Calculated properties

When Tl2Te3 (C2/c) is measured, the band gap is 0.7 eV (single crystal, conductivity and Hall effect). When dithallium tritelluride (Tl2Te3) (No. 9) is calculated with AM05, the calculated band gap Eg is 0.34 eV. When Sr3RhSn2 (No. 62) is calculated with r2SCAN, the worst-axis ρ0λ is 207 ×10⁻¹⁶ Ω m². We ran HSE06 on rubidium hexafluoridobromate(V) (RbBrF6) (No. 148) and found that its calculated band gap Eg is 5.22 eV. We ran HSE06+SOC on electrons in Sr3GaN3 (P63/m) and found that its maximum power factor divided by relaxation time at 300 K is 2.1 ×10¹⁰ W/(m K² s), its maximum power factor divided by relaxation time at 600 K is 5.8 ×10¹⁰ W/(m K² s) and its maximum power factor divided by relaxation time at 900 K is 10 ×10¹⁰ W/(m K² s). When N on O's site in La3InO6 (Cmc21) (site 4a at 0 0.47 0.73) is calculated with r2SCAN with HSE06 band edges (remark: further charges may be stable), the zero-phonon line (ZPL) for electron capture at q = 0 is 2.17 eV, the reorganization energy for electron capture by the q = 0 defect is 0.97 eV, the average phonon energy ⟨ħω⟩ for electron trapping at a defect of charge 0 is 42 meV, the lower limit on the Huang–Rhys factor for electron capture by a center of charge 0 is 23.3, the classical CC-diagram barrier to nonradiative electron trapping by a defect of charge 0 is 0.36 eV and the PL peak position for radiative electron capture by the 0 charge state is 1.19 eV. When VC10O6N3H8 (No. 5) is calculated with r2SCAN+rVV10 shifted to the HSE06 gap, the n(0) is 1.85, the high-frequency relative permittivity is 3.42, the refractive index at a wavelength of 589 nm is 1.90, the double refraction at long wavelengths is 0.280, the birefringence at 589 nm is 0.312 and the Abbe's number is 22. When KAu(SO4)2 (No. 2) is calculated with r2SCAN, the average net Bader charge per K atom is 0.92 e, the average net Bader charge per Au atom is 1.33 e, the average net Bader charge per S atom is 4.01 e and the average net Bader charge per O atom is -1.28 e. We ran LDA on the point defect Si_N (6-fold site) in ZnHfN2 (No. 156) (on 1 of 18 sublattice sites) (remark: doubtful: it includes the strain energy of another functional's geometry) and found that its energy of substitution is 5.43 eV. We ran r2SCAN+SOC on PtPdIn (No. 12) and found that its formation enthalpy is -0.50 eV atom⁻¹. We ran r2SCAN on Ra2NpCmO6 (No. 12) and found that its E_above_hull is 0.0 meV atom⁻¹, its cohesive energy per atom is 6.11 eV atom⁻¹, its calculated density is 9.77 g cm⁻³, its total moment μ_tot is 0.00 μB per formula unit and its formation energy E_f calculated with spin–orbit coupling (SOC) is -3.306 eV atom⁻¹. We ran r2SCAN on Ba3Pd3Ga (No. 12) and found that its Ba 5d PDOS at EF (states/eV/Ba atom) is 0.44, its Pd 4d PDOS at EF (states/eV/Pd atom) is 0.10, its Ga 4s PDOS at EF (states/eV/Ga atom) is 0.066 and its Ga 4p PDOS at EF (states/eV/Ga atom) is 0.59. When Ca2Fe9O13 (No. 12) is calculated with HSE06, the largest unsigned sphere-projected magnetic moment among iron sites is 4.00 Bohr magnetons and the largest unsigned sphere-projected magnetic moment among oxygen sites is 0.16 Bohr magnetons.